Simulation summary

compound	space group	case	theory	remark	result	experimental value
Y₂Cu₃Ga₅	Ibam	-	r²SCAN	-	ħω_p 4.80 eV; Fermi velocity vF (rms) 6.45 ×10⁵ m/s; interconnect figure of merit ρλ 14.9 ×10⁻¹⁶ Ω m²; plasma frequency along the direction where it is lowest 4.63 eV; Drude plasma energy (maximum over directions) 4.89 eV; best-axis ρλ 14.6 ×10⁻¹⁶ Ω m²	-
RbTbS₂	R-3m	-	r²SCAN+rVV10 and r²SCAN	-	mean polar LO phonon energy 35 meV	-
TlCr₃Se₅	C2/m	-	r²SCAN	-	elastic tensor component C11 62.6 GPa; elastic tensor component C12 23.0 GPa; elastic tensor component C13 29.1 GPa; elastic tensor component C22 114 GPa; elastic tensor component C23 31.3 GPa; elastic tensor component C33 88.5 GPa	-
RuAsTe	P21/c	-	r²SCAN	-	effective electron mass in the b direction 0.52 mₑ; electron m* at 31° relative to the a axis 0.57 mₑ; effective mass of electrons at an angle of 31° to the normal of the ab plane 1.9 mₑ	-
Rb₃YSb₂Se₆	C2/m	-	r²SCAN+rVV10	-	main component Vzz of the EFG tensor at Y 2.26 ×10²¹ V/m²; Y quadrupolar asymmetry parameter ηQ 0.04; main component Vzz of the EFG tensor at Sb -1.16 ×10²¹ V/m²; Sb quadrupolar asymmetry parameter ηQ 0.01; Sb NQCC (absolute value) 15.2 MHz; position of the highest-frequency peak in the antimony NQR spectrum 4.57 MHz	-
Zn3(PO4)2	P21/c	-	r²SCAN	-	hole eff. mass (2° from ab-plane normal) 1.1 mₑ; mh* (∥ b) 1.5 mₑ; hole effective mass mh* at 2° from [100] 3.1 mₑ	-
Sc₂Cu₂Zn₁₅	R-3m	-	r²SCAN	-	main component Vzz of the EFG tensor at Sc -0.15 ×10²¹ V/m²; Sc quadrupolar asymmetry parameter ηQ 0.00; Sc NQCC (absolute value) 0.779 MHz; position of the highest-frequency peak in the scandium NQR spectrum 0.167 MHz; main component Vzz of the EFG tensor at Cu -1.51 ×10²¹ V/m²; Cu quadrupolar asymmetry parameter ηQ 0.00	-
GdIr₂B₂	Fddd	-	r²SCAN	-	mean Gd Bader volume 16.9 Å3; mean Ir Bader volume 19.8 Å3; mean B Bader volume 8.5 Å3	-
hashemite (barium chromate)	-	-	optB88-vdW	-	lattice parameter along the a axis 9.098 angstrom; cell parameter along the b axis 5.545 angstrom; c-axis length 7.328 angstrom	a = 9.103, b = 5.526, c = 7.337 Å (diffraction, on the paper's own axes)
ordered PdBr₂.₅Cl₀.₅	Amm2	-	r²SCAN+rVV10	-	magnetic moment per atom 0.25 μB/atom	-
CePd₂Ga₃	P6/mmm	-	r²SCAN	-	ρ_calc 8.67 g/cm³; DOS at EF 0.53 per eV per atom	-
amorphous Y2O3	-	interstitial B	HSE	this method failed its lab check; a learned potential made the glass	site-to-site standard deviation of the ε(+3/+1) transition level relative to the valence band maximum 0.37 eV	-
HfCoSi	Pnma	(010) surface, 3.8 Å film	HSE	doubtful: it includes the strain energy of another functional's geometry	γ_surf 2.61 J/m^2	-
Ba₅SiO₄Cl₆	C2/c	-	HSE	-	calculated bandgap 6.22 eV	-
TlGdSe₂	R-3m	at 600 K	r²SCAN+rVV10	-	single-grain lattice thermal conductivity κl (a axis, 100 nm grain) 0.74 W/(m K); b-axis κph within one 100 nm crystallite 0.74 W/(m K); lattice thermal conductivity along the c axis within a single 100 nm grain 0.45 W/(m K)	-
FeCoSb₄	P2/m	-	r²SCAN + spin-orbit coupling	-	Co orbital magnetic moment (spin quantization axis along b) 0.038 Bohr magnetons	-